β-TaON (P2_1/c) (start: r²SCAN) was studied in G0W0 from r2SCAN, where its smallest direct quasiparticle gap from G0W0 on top of r2SCAN equals 3.23 eV and its energy of the minimum direct gap above E_g in r²SCAN-based G₀W₀ equals 0.20 eV. Experimentally, TaON (P21/c) has a smallest direct gap of 2.67 eV (powder, optical).

Y3In5O12 (Ia-3d) was studied in G0W0 from r2SCAN, where its smallest direct quasiparticle gap from G0W0 on top of r2SCAN equals 3.90 eV and its energy of the minimum direct gap above E_g in r²SCAN-based G₀W₀ equals 0.00 eV.

Li3N (P6/mmm) was studied in G0W0 from r2SCAN, where its smallest direct quasiparticle gap from G0W0 on top of r2SCAN equals 2.50 eV and its energy of the minimum direct gap above E_g in r²SCAN-based G₀W₀ equals 0.20 eV.

Rb4SnO4 (I4_1/acd) was studied in G0W0 from r2SCAN, where its smallest direct quasiparticle gap from G0W0 on top of r2SCAN equals 4.60 eV and its energy of the minimum direct gap above E_g in r²SCAN-based G₀W₀ equals 0.00 eV.